Compound & Space group & System & Theory & Remark & Result & observed \\
\hline
Pbcn MgTe2O5(110) on P63/mmc InGaO3(0001) & - & - & r2SCAN+rVV10 & - & work of separation 1.58 J/m²; shortest distance across 1.90 Å; interface dipole 0.0384 eV & - \\
Ca3(PO4)2 & R-3 & (01-15) face & r²SCAN & - & surface energy 0.8 J/m² & - \\
Mn11Pd21 & P4/mmm & - & r²SCAN & - & log moment slope with log volume 0.29; hydrostatic bulk modulus 151 GPa & - \\
Y2Ni2Ir & C2/c & - & r²SCAN & - & mean Bader basin volume (Y) 15.1 Å³; mean Bader basin volume (Ni) 16.5 Å³; mean Bader basin volume (Ir) 26.1 Å³ & - \\
Zr3Fe3CuGe2 & P-62m & - & r²SCAN & - & absorption of a small sphere in water (400 to 700 nm) 13 μm²/μm³; absorption of a small sphere in water (700 to 1350 nm) 5.1 μm²/μm³ & - \\
Ba5Zn4In & P4/mmm & - & r²SCAN & - & states at the Fermi level 0.68 per eV per atom & - \\
rock-salt SrS & - & S vacancy defect & r2SCAN+rVV10 with HSE06 band edges & further charges may be stable & transition level above valence band (+2/+1) 1.50 eV; transition level below conduction band (+2/+1) 1.95 eV; transition level above valence band (+1/0) 2.88 eV; transition level below conduction band (+1/0) 0.56 eV & - \\
PbHo2S4 & Pnma & - & r²SCAN & - & isochoric specific heat at 298 K 0.246 J/(g K) & - \\
Ba3SrBiO6 & R-3 & (01-12) face, terminated by a half layer of Ba2Sr2 over O, from the bulk band edges & r²SCAN & - & surface ionization energy 1.9 eV & - \\
CsPrMgS3 & Cmcm & - & r2SCAN+rVV10 & - & formation energy -1.9 eV per atom & - \\
Ga8O5(BO4)(BO3)3 & Cm & - & r²SCAN & - & highest polar longitudinal frequency 1393 cm-1 & - \\
W(110) on Nb2O5(100) (B-type pentoxide structure) & - & - & r2SCAN+rVV10 & - & spacing 1.45 Å & - \\
Sr16V12O39 & P1 & - & r2SCAN+U & - & bulk modulus 147 GPa & - \\
MoB3 & R-3m & C incorporated on the B sublattice, 1 out of 24 & TM & - & density of states within about 0.4 eV of the Fermi level 0.167 states/eV per atom & - \\
Sc4S & R-3m & (10-11) face, terminated by Sc over Sc and S & r²SCAN & - & tensile surface stress averaged over directions 0.5 N/m & - \\
LaNi2Ga5 & Immm & - & r²SCAN & - & states at the Fermi level 0.32 per eV per atom & - \\
CrFe14Co & Cmmm & - & r²SCAN & - & volume 12 Å³ per atom & - \\
KCoFe2Cl8 & P1 & - & r2SCAN+U+rVV10 & - & electron density of states mass 11 m_e; effective density of conduction states at 300 K 9e+20 per cm³; distance to the next conduction band of its spin 0.03 eV; distance to the conduction bottom of the other spin 1.24 eV; hole mass 14 m_e; hole density of states mass 8.0 m_e & - \\
NbSi2/ZnO(000-1) & - & - & r²SCAN & - & interface energy -0.15 J/m² & - \\
Pb2HgUO8 & Pmmm & - & r²SCAN & - & bulk modulus 127 GPa & - \\
AuSeO3 & P-1 & absolute temperature 300 K & r2SCAN+rVV10 & - & lattice thermal conductivity 3.4 W/(m K); isotopically pure lattice thermal conductivity 3.4 W/(m K); lattice thermal conductivity in 100 nm grains 2.7 W/(m K); lattice thermal diffusivity 1.6 mm²/s; isochoric heat capacity 2.08 MJ/(m³ K); heat capacity weighted anharmonic linewidth percent of frequency 2.1 & - \\
Ba5In4Bi5 & P4nc & - & r2SCAN+rVV10 & metallic, and in good metals electrons carry most of the heat & bulk over shear modulus 2.51; longitudinal sound speed 2.71 km/s; transverse sound speed 1.38 km/s; mean sound speed 1.55 km/s; Debye temperature 139 K; minimum lattice thermal conductivity 0.28 W/(m K) & Debye temperature = 134 K (tetragonal, noncentrosymmetric, single crystal, calorimetric, specific heat) \\
CmIr2 & Fd-3m & - & r²SCAN & - & mean Bader basin volume (Cm) 17.6 Å³; mean Bader basin volume (Ir) 18.5 Å³ & - \\
Co6AgCu & C2/m & - & GGA-PBEsol & - & formation energy 0.2 eV per atom & - \\
Ca2CoZnC & P4/mmm & - & r²SCAN & - & interband ε2 (3 eV) 7.4; interband ε2 (5 eV) 3.5 & - \\
Y2Ga3Sn3 & Pmmm & - & r²SCAN & - & mean Bader basin volume (Y) 16.3 Å³; mean Bader basin volume (Ga) 22.0 Å³; mean Bader basin volume (Sn) 27.4 Å³ & - \\
Al2N & Pm & - & r²SCAN & - & formation energy -1.0 eV per atom & - \\
Ba2CoIr & R3m & - & r2SCAN+rVV10 & - & mean Bader basin volume (Ba) 41.0 Å³; mean Bader basin volume (Co) 17.6 Å³; mean Bader basin volume (Ir) 29.2 Å³ & - \\
Yb(NO3)3 & P2_1/c & - & HSE & - & calculated least direct gap 4.12 eV & - \\
TiCoIn & P-62m & - & r²SCAN & - & magnetisation 0.034 T; spin polarisation at Fermi level 9 % & - \\
La5Sb4S & I4/m & - & r2SCAN+rVV10 & - & quadrupole coupling size (S) 1.66 MHz; highest NQR line (S) 0.831 MHz & - \\
P2S3 & Pmn21 & - & r2SCAN+rVV10 & without LO-TO splitting & highest zone-center phonon frequency 510 cm⁻¹ & - \\